Sc3S (Cmcm) (-1.5% uniaxial strain along [010]) was studied in PBEsol, where its density of states within about 0.2 eV of the Fermi level equals 0.951 states/eV per atom, its energy relative to the unstrained cell equals 1.410 meV/atom and its uniaxial stress, positive in tension equals -1.279 GPa.

A neutral selenium-site vacancy in Mg3TeSe2 (Cc) (Wyckoff 4a, (x, y, z) = (0.39, 0.42, 0.13), Se-rich chemical potentials) was studied in r²SCAN+rVV10, where its unrelaxed formation energy equals 4.87 eV and its change of net moment equals 0.0 μB.

Within r²SCAN+U+rVV10 and HSE06, CrSbF10 (P2_1/c) is found to have a static permittivity of 4.5.

In the lab, SrNiO2 (Cmcm) shows a volume of 14.34 Å³/atom (diffraction). Within r2SCAN, SrNiO2 (P2_1/c) (NM calculation) is found to have a volume of 14.2 Å³/atom.